Simulation summary

When In2O(PO4) (P-1) is measured, the volume is 12.28 Å³/atom (diffraction). AFQMC on the volume (with the RPA's size correction) gives monoclinic In2O(PO4) (space group C2/m) an AFQMC atomic volume of 12.80 Å³ per atom, an AFQMC volume correction of -1.3 % and a bulk modulus K calculated with AFQMC of 113 GPa.